PbTi3O7 (P21/m), self-trapped hole by r²SCAN -> self-trapping energy 0.41 eV, height of the level above the top of the valence band 1.20 eV, structural distortion energy ΔE_dist 0.79 eV, migration barrier 0.10 eV
UC10O2N2H10Cl4 (P-1) by r2SCAN+rVV10 -> mean N Bader volume 13.9 Å^3, mean H Bader volume 4.7 Å^3, mean U Bader volume 16.1 Å^3, mean C Bader volume 10.5 Å^3, mean O Bader volume 17.4 Å^3, mean Cl Bader volume 33.1 Å^3
trigonal Zr₈C₃N₃S₂ (P-3m1) by r²SCAN -> density of states at the Fermi level 0.27 per eV per atom
monoclinic Ca₂OClF (C2/m) by r²SCAN -> E_f -3.33 eV per atom
tetragonal CaMgSe₂ (P4/mmm), (100)-plane biaxial strain: -1.5% by HSE -> computed band gap 2.10 eV
Cu3Ga2IrO6 (C2/m) by r2SCAN+U -> modulus of rigidity 58 GPa, Young modulus 157 GPa
Mg2CdS3 (Fdd2) by r2SCAN with HSE06 band edges -> Fermi-level limit for hole doping measured upward from the top of the valence band 0.40 eV, EC − EF at the n-type dopability limit -0.24 eV
tetragonal AgAlSiSe₄ (I-4), phosphorus replacing silicon by r2SCAN+rVV10 with HSE06 band edges -> (+/0) defect level above the top of the valence band 1.56 eV, (+/0) defect level below the bottom of the conduction band 1.38 eV, (0/-) defect level above the top of the valence band 1.85 eV, (0/-) defect level below the bottom of the conduction band 1.09 eV
antiperovskite Sr₃PbO, holes by r2SCAN+SOC (remark: The undoped crystal's own electrons and holes change the coefficient by 10 μV/K or more up to 10¹⁹ per cm³ at 300 K, up to 10¹⁹ at 600 K and up to 10²⁰ at 900 K, and the second set's often at heavier doping and lower temperature too. Those values hang on the gap, and on giving electrons and holes the same relaxation time. r2SCAN usually makes a gap too narrow. HSE06 gives these bands a gap of 0.02 eV) -> maximum power factor divided by relaxation time at 300 K 5.2 ×10¹⁰ W/(m K² s), maximum power factor divided by relaxation time at 600 K 9.9 ×10¹⁰ W/(m K² s), maximum power factor divided by relaxation time at 900 K 15 ×10¹⁰ W/(m K² s)
VB(111) contact on BaI₂(101) by r2SCAN+rVV10 with HSE06 band edges (remark: this method failed a lab check: a barrier's change between two metals on one substrate) -> n-type barrier height 1.96 eV, p-type barrier height 1.93 eV
hexagonal LiNbSeS (P6₃mc) by r2SCAN+rVV10 -> ρ_calc 5.19 g/cm³, E_hull (compound itself excluded from the hull) 40 meV/atom, cohesive energy per atom 4.89 eV per atom
monoclinic KInP (C2/m) by r2SCAN+rVV10 -> single-crystal elastic constant C44 1.0 GPa, single-crystal elastic constant C55 18.4 GPa, single-crystal elastic constant C66 18.6 GPa, single-crystal elastic constant C15 0.9 GPa, single-crystal elastic constant C25 -3.2 GPa, single-crystal elastic constant C35 0.0 GPa
TiCu2Al (Fm-3m) by r2SCAN-L -> volume 13.5 A^3/atom [experiment: volume = 13.66 Å³/atom (diffraction)]
monoclinic HgWO₄ (C2/c), (001) surface plane, terminated by a half layer of Hg over 2 O, from the bulk band edges by HSE -> conduction band minimum below the vacuum level 4.27 eV
amorphous Si₀.₉Zr₀.₁O₀.₃₅N₁.₁ by r2SCAN+rVV10 (remark: a learned potential made the glass) -> κ_min (Cahill-Pohl, 300 K) 1.5 W/mK, κ_min (Cahill-Pohl, high-T limit) 2.0 W/mK, speed of sound (longitudinal) 8.68 km s⁻¹, transverse sound velocity 4.96 km s⁻¹
monoclinic Na₂U₂HfSe₆ (C2/m) by r2SCAN+rVV10 -> absolute local spin moment on U including SOC 2.41 Bohr magnetons, absolute local spin moment on Hf including SOC 0.16 Bohr magnetons, net spin moment with SOC 5.77 μB per formula unit